1. Fe₆Ge₆Y [Immm, orthorhombic]: DFT (r2SCAN) formation energy -0.21 eV/atom
2. CrSi [P213]: OFR2 volume 11.8 Å³/atom; vs observed: volume 12.33 Å³/atom (diffraction)
3. Mn6P2Te3 [Cmme]: r2SCAN+rVV10 net magnetic moment 0.00 μB/atom
4. GaPd₆Zr [P4/mmm, tetragonal], In_Pd (next to 2 Ga, 8 Pd and 2 Zr), 1/24 substitution: DFT (PBEsol) density of states within about 0.4 eV of the Fermi level 0.198 states/eV per atom